DFT results

Ru-Rh-Ga compound RuRhGa$_2$ (#123) / DFT (r2SCAN) / lowest zone-centre optic mode frequency (negative when imaginary) 97.91 cm-1 / mean coefficient of linear thermal expansion at T = 300 K 10.49 ×10⁻⁶ K⁻¹ / α$_{⊥c}$(300 K) 10.14 ×10⁻⁶ K⁻¹ / c-axis coefficient of thermal expansion (CTE) at 300 K 11.20 ×10⁻⁶ K⁻¹ / heat-capacity-weighted average of the mode Grüneisen parameters at 300 K 2.391 / C$_P$(T = 300 K) 97.00 J/(mol K)
Ca$_3$STe$_2$ (#164) / DFT (r2SCAN) / lowest zone-centre optic mode frequency (negative when imaginary) 75.67 cm-1 / mean coefficient of linear thermal expansion at T = 300 K 15.06 ×10⁻⁶ K⁻¹ / α$_{⊥c}$(300 K) 15.86 ×10⁻⁶ K⁻¹ / c-axis coefficient of thermal expansion (CTE) at 300 K 13.45 ×10⁻⁶ K⁻¹ / heat-capacity-weighted average of the mode Grüneisen parameters at 300 K 1.516 / C$_P$(T = 300 K) 145.98 J/(mol K)
palladium copper antimonide PdCuSb$_2$ (#164) / PET-OMAD-S (machine-learned potential) / lowest zone-centre optic mode frequency (negative when imaginary) 95.82 cm-1 / mean coefficient of linear thermal expansion at T = 300 K 14.18 ×10⁻⁶ K⁻¹ / α$_{⊥c}$(300 K) 17.76 ×10⁻⁶ K⁻¹ / c-axis coefficient of thermal expansion (CTE) at 300 K 7.013 ×10⁻⁶ K⁻¹ / heat-capacity-weighted average of the mode Grüneisen parameters at 300 K 1.991 / C$_P$(T = 300 K) 99.28 J/(mol K)
Ba-Sr-Pb compound BaSrPb (#216) / DFT (r2SCAN) / lowest zone-centre optic mode frequency (negative when imaginary) 80.49 cm-1 / mean coefficient of linear thermal expansion at T = 300 K 15.54 ×10⁻⁶ K⁻¹ / heat-capacity-weighted average of the mode Grüneisen parameters at 300 K 1.222 / C$_P$(T = 300 K) 75.30 J/(mol K) / S(298.15 K) 159.87 J/(mol K)
Ga$_2$S$_2$Se (#44) / DFT (r2SCAN) / lowest zone-centre optic mode frequency (negative when imaginary) 48.46 cm-1 / mean coefficient of linear thermal expansion at T = 300 K 9.036 ×10⁻⁶ K⁻¹ / heat-capacity-weighted average of the mode Grüneisen parameters at 300 K 0.595 / C$_P$(T = 300 K) 113.55 J/(mol K) / S(298.15 K) 153.95 J/(mol K)
InAl2As3 (Imm2) / DFT-PBEsol / lowest zone-centre optic mode frequency (negative when imaginary) 64.74 cm-1 / mean coefficient of linear thermal expansion at T = 300 K 4.288 ×10⁻⁶ K⁻¹ / heat-capacity-weighted average of the mode Grüneisen parameters at 300 K 0.557 / C$_P$(T = 300 K) 136.32 J/(mol K) / S(298.15 K) 188.94 J/(mol K)
ruthenium metal (Ru) / PET-OMAD-S (machine-learned potential) / lowest zone-centre optic mode frequency (negative when imaginary) 207.0 cm-1 / mean coefficient of linear thermal expansion at T = 300 K 5.767 ×10⁻⁶ K⁻¹ / α$_{⊥c}$(300 K) 3.927 ×10⁻⁶ K⁻¹ / c-axis coefficient of thermal expansion (CTE) at 300 K 9.448 ×10⁻⁶ K⁻¹ / heat-capacity-weighted average of the mode Grüneisen parameters at 300 K 1.966 / C$_P$(T = 300 K) 23.18 J/(mol K); vs measured: linear thermal expansion coefficient 6.4 10⁻⁶/K (polycrystal, 298 K, CRC Handbook value), linear thermal expansion coefficient 6.7 10⁻⁶/K (hcp, in the basal plane, 300 K), linear thermal expansion coefficient 8.6 10⁻⁶/K (hexagonal, along c, 298 K), heat capacity 24.1 J/(mol K) (hcp, at 0 or 20 C, source inconsistent)
orthorhombic chromium monoboride (CrB) / DFT-PBEsol / lowest zone-centre optic mode frequency (negative when imaginary) 284.7 cm-1 / mean coefficient of linear thermal expansion at T = 300 K 5.493 ×10⁻⁶ K⁻¹ / heat-capacity-weighted average of the mode Grüneisen parameters at 300 K 1.512 / C$_P$(T = 300 K) 34.50 J/(mol K) / S(298.15 K) 26.36 J/(mol K); vs measured: linear thermal expansion coefficient 12.3 10⁻⁶/K (CrB type), heat capacity 8.561 cal/(mol K) (298 K), standard entropy 24.1 J/(mol K) (298 K)
BeSnPAs (#24) / DFT (r2SCAN) / lowest zone-centre optic mode frequency (negative when imaginary) 93.63 cm-1 / mean coefficient of linear thermal expansion at T = 300 K 5.392 ×10⁻⁶ K⁻¹ / heat-capacity-weighted average of the mode Grüneisen parameters at 300 K 0.715 / C$_P$(T = 300 K) 84.80 J/(mol K) / S(298.15 K) 102.68 J/(mol K)
Co-Ga-Al compound Co$_2$GaAl (#123) / PET-OMAD-S (machine-learned potential) / lowest zone-centre optic mode frequency (negative when imaginary) 192.0 cm-1 / mean coefficient of linear thermal expansion at T = 300 K 10.77 ×10⁻⁶ K⁻¹ / heat-capacity-weighted average of the mode Grüneisen parameters at 300 K 1.792 / C$_P$(T = 300 K) 90.92 J/(mol K) / S(298.15 K) 99.28 J/(mol K)
chalcopyrite magnesium silicon diphosphide (MgSiP2) (#122) / PET-OMAD-S (machine-learned potential) / lowest zone-centre optic mode frequency (negative when imaginary) 111.7 cm-1 / mean coefficient of linear thermal expansion at T = 300 K 3.396 ×10⁻⁶ K⁻¹ / heat-capacity-weighted average of the mode Grüneisen parameters at 300 K 0.440 / C$_P$(T = 300 K) 83.64 J/(mol K) / S(298.15 K) 92.00 J/(mol K)
monoclinic digallium triselenide (Ga2Se3) / DFT-PBEsol / lowest zone-centre optic mode frequency (negative when imaginary) 46.56 cm-1 / mean coefficient of linear thermal expansion at T = 300 K 10.29 ×10⁻⁶ K⁻¹ / heat-capacity-weighted average of the mode Grüneisen parameters at 300 K 0.611 / C$_P$(T = 300 K) 118.55 J/(mol K) / S(298.15 K) 185.25 J/(mol K); vs measured: linear thermal expansion coefficient 8.9 10⁻⁶/K (monoclinic); Ga2Se3 (cubic, F-43m): standard entropy 179 J/(mol K); Ga2Se3 (α, F-43m): heat capacity 116.3 J/(mol K) (298 K)
Sc2BiAs (R-3m) / DFT-PBEsol / lowest zone-centre optic mode frequency (negative when imaginary) 115.8 cm-1 / mean coefficient of linear thermal expansion at T = 300 K 11.17 ×10⁻⁶ K⁻¹ / heat-capacity-weighted average of the mode Grüneisen parameters at 300 K 1.502 / C$_P$(T = 300 K) 96.84 J/(mol K) / S(298.15 K) 141.92 J/(mol K)
half-Heusler ZrIrAs (F-43m) / DFT (r2SCAN) / lowest zone-centre optic mode frequency (negative when imaginary) 169.3 cm-1 / mean coefficient of linear thermal expansion at T = 300 K 6.817 ×10⁻⁶ K⁻¹ / heat-capacity-weighted average of the mode Grüneisen parameters at 300 K 1.716 / C$_P$(T = 300 K) 71.22 J/(mol K) / S(298.15 K) 97.50 J/(mol K)
GeSi$_5$ (#36) / DFT (r2SCAN) / lowest zone-centre optic mode frequency (negative when imaginary) 55.28 cm-1 / mean coefficient of linear thermal expansion at T = 300 K 2.453 ×10⁻⁶ K⁻¹ / heat-capacity-weighted average of the mode Grüneisen parameters at 300 K 0.387 / C$_P$(T = 300 K) 122.70 J/(mol K) / S(298.15 K) 129.96 J/(mol K)
Mg-Y-Al compound MgY$_2$Al (#225) / DFT (LDA) / lowest zone-centre optic mode frequency (negative when imaginary) 160.6 cm-1 / mean coefficient of linear thermal expansion at T = 300 K 11.42 ×10⁻⁶ K⁻¹ / heat-capacity-weighted average of the mode Grüneisen parameters at 300 K 1.246 / C$_P$(T = 300 K) 96.60 J/(mol K) / S(298.15 K) 134.48 J/(mol K)
GaAl$_4$As$_4$Sb (#44) / PET-OMAD-S (machine-learned potential) / lowest zone-centre optic mode frequency (negative when imaginary) 54.83 cm-1 / mean coefficient of linear thermal expansion at T = 300 K 3.118 ×10⁻⁶ K⁻¹ / heat-capacity-weighted average of the mode Grüneisen parameters at 300 K 0.373 / C$_P$(T = 300 K) 225.5 J/(mol K) / S(298.15 K) 312.0 J/(mol K)
strontium calcium gold antimonide SrCaAuSb (#216) / DFT-PBEsol / lowest zone-centre optic mode frequency (negative when imaginary) 45.06 cm-1 / mean coefficient of linear thermal expansion at T = 300 K 20.46 ×10⁻⁶ K⁻¹ / heat-capacity-weighted average of the mode Grüneisen parameters at 300 K 1.915 / C$_P$(T = 300 K) 101.08 J/(mol K) / S(298.15 K) 195.04 J/(mol K)
barium zirconium tin oxide Ba$_2$ZrSnO$_6$ (#225) / PET-OMAD-S (machine-learned potential) / lowest zone-centre optic mode frequency (negative when imaginary) 40.66 cm-1 / mean coefficient of linear thermal expansion at T = 300 K 8.302 ×10⁻⁶ K⁻¹ / heat-capacity-weighted average of the mode Grüneisen parameters at 300 K 1.562 / C$_P$(T = 300 K) 210.6 J/(mol K) / S(298.15 K) 251.4 J/(mol K)
YVO4 (P2/c) / DFT-PBEsol (remark: doubtful: it relaxed to a cell whose proportions differ from the given one's by over 8%) / lowest zone-centre optic mode frequency (negative when imaginary) 131.8 cm-1 / mean coefficient of linear thermal expansion at T = 300 K 7.244 ×10⁻⁶ K⁻¹ / heat-capacity-weighted average of the mode Grüneisen parameters at 300 K 1.209 / C$_P$(T = 300 K) 112.68 J/(mol K) / S(298.15 K) 108.90 J/(mol K); vs measured: YVO4 (I41/amd): linear thermal expansion coefficient 7.3 10⁻⁶/K; YVO4 (zircon, I41/amd): heat capacity 115 J/(mol K) (298 K)
HfRu2TiO8 (Cmm2) / DFT (r2SCAN) / lowest zone-centre optic mode frequency (negative when imaginary) 113.9 cm-1 / mean coefficient of linear thermal expansion at T = 300 K 4.162 ×10⁻⁶ K⁻¹ / heat-capacity-weighted average of the mode Grüneisen parameters at 300 K 1.113 / C$_P$(T = 300 K) 230.5 J/(mol K) / S(298.15 K) 213.2 J/(mol K)
LaScO3 (R3c) / DFT-PBEsol / lowest zone-centre optic mode frequency (negative when imaginary) 86.65 cm-1 / mean coefficient of linear thermal expansion at T = 300 K 0.557 ×10⁻⁶ K⁻¹ / heat-capacity-weighted average of the mode Grüneisen parameters at 300 K 0.084 / C$_P$(T = 300 K) 101.65 J/(mol K) / S(298.15 K) 112.10 J/(mol K)
titanium niobium nitride Ti$_2$NbN$_3$ (#139) / DFT (r2SCAN) / lowest zone-centre optic mode frequency (negative when imaginary) 135.4 cm-1 / mean coefficient of linear thermal expansion at T = 300 K 7.903 ×10⁻⁶ K⁻¹ / heat-capacity-weighted average of the mode Grüneisen parameters at 300 K 2.221 / C$_P$(T = 300 K) 118.80 J/(mol K) / S(298.15 K) 115.20 J/(mol K)
magnesium cadmium oxide MgCd$_2$O$_3$ (#164) / DFT-PBEsol / lowest zone-centre optic mode frequency (negative when imaginary) 94.21 cm-1 / mean coefficient of linear thermal expansion at T = 300 K 12.29 ×10⁻⁶ K⁻¹ / α$_{⊥c}$(300 K) 12.79 ×10⁻⁶ K⁻¹ / c-axis coefficient of thermal expansion (CTE) at 300 K 11.29 ×10⁻⁶ K⁻¹ / heat-capacity-weighted average of the mode Grüneisen parameters at 300 K 1.805 / C$_P$(T = 300 K) 131.10 J/(mol K)
AuAlS2 (C2) / PET-OMAD-S (machine-learned potential) / lowest zone-centre optic mode frequency (negative when imaginary) 45.29 cm-1 / mean coefficient of linear thermal expansion at T = 300 K 10.66 ×10⁻⁶ K⁻¹ / heat-capacity-weighted average of the mode Grüneisen parameters at 300 K 0.579 / C$_P$(T = 300 K) 88.36 J/(mol K) / S(298.15 K) 127.24 J/(mol K)
lanthanum copper selenide LaCuSe$_2$ (#12) / PET-OMAD-S (machine-learned potential) / lowest zone-centre optic mode frequency (negative when imaginary) 41.58 cm-1 / mean coefficient of linear thermal expansion at T = 300 K 11.72 ×10⁻⁶ K⁻¹ / heat-capacity-weighted average of the mode Grüneisen parameters at 300 K 0.943 / C$_P$(T = 300 K) 97.64 J/(mol K) / S(298.15 K) 168.28 J/(mol K)
HfZrCB (#123) / PET-OMAD-S (machine-learned potential) / lowest zone-centre optic mode frequency (negative when imaginary) 156.3 cm-1 / mean coefficient of linear thermal expansion at T = 300 K 7.897 ×10⁻⁶ K⁻¹ / α$_{⊥c}$(300 K) 7.285 ×10⁻⁶ K⁻¹ / c-axis coefficient of thermal expansion (CTE) at 300 K 9.123 ×10⁻⁶ K⁻¹ / heat-capacity-weighted average of the mode Grüneisen parameters at 300 K 1.816 / C$_P$(T = 300 K) 78.56 J/(mol K)
tantalum germanide Ta$_2$Ge (#140) / PET-OMAD-S (machine-learned potential) / lowest zone-centre optic mode frequency (negative when imaginary) 96.50 cm-1 / mean coefficient of linear thermal expansion at T = 300 K 7.416 ×10⁻⁶ K⁻¹ / heat-capacity-weighted average of the mode Grüneisen parameters at 300 K 1.833 / C$_P$(T = 300 K) 71.70 J/(mol K) / S(298.15 K) 104.43 J/(mol K)
Al$_2$BAs$_3$ (#119) / DFT (r2SCAN) / lowest zone-centre optic mode frequency (negative when imaginary) 94.45 cm-1 / mean coefficient of linear thermal expansion at T = 300 K 5.045 ×10⁻⁶ K⁻¹ / heat-capacity-weighted average of the mode Grüneisen parameters at 300 K 0.756 / C$_P$(T = 300 K) 126.42 J/(mol K) / S(298.15 K) 142.14 J/(mol K)
In$_5$P$_4$As (#44) / DFT-PBEsol / lowest zone-centre optic mode frequency (negative when imaginary) 47.83 cm-1 / mean coefficient of linear thermal expansion at T = 300 K 4.015 ×10⁻⁶ K⁻¹ / heat-capacity-weighted average of the mode Grüneisen parameters at 300 K 0.529 / C$_P$(T = 300 K) 229.1 J/(mol K) / S(298.15 K) 340.2 J/(mol K)
hafnium platinum silicide HfPtSi (#62) / PET-OMAD-S (machine-learned potential) / lowest zone-centre optic mode frequency (negative when imaginary) 79.50 cm-1 / mean coefficient of linear thermal expansion at T = 300 K 8.641 ×10⁻⁶ K⁻¹ / heat-capacity-weighted average of the mode Grüneisen parameters at 300 K 2.030 / C$_P$(T = 300 K) 69.42 J/(mol K) / S(298.15 K) 96.57 J/(mol K)
zirconium nitride Zr$_2$N (#166) / PET-OMAD-S (machine-learned potential) / lowest zone-centre optic mode frequency (negative when imaginary) 163.9 cm-1 / mean coefficient of linear thermal expansion at T = 300 K 4.392 ×10⁻⁶ K⁻¹ / heat-capacity-weighted average of the mode Grüneisen parameters at 300 K 0.845 / C$_P$(T = 300 K) 63.03 J/(mol K) / S(298.15 K) 71.25 J/(mol K)